Measured properties

By experiment, one obtains for SO3 (Pna21, 48 atoms per cell, diffraction) a volume of the conventional unit cell of 695.6 Å³.

By experiment, one obtains for PrB6 (CaB6 type, Pm-3m, 7 atoms per cell) a volume of the conventional unit cell of 70.5 Å³.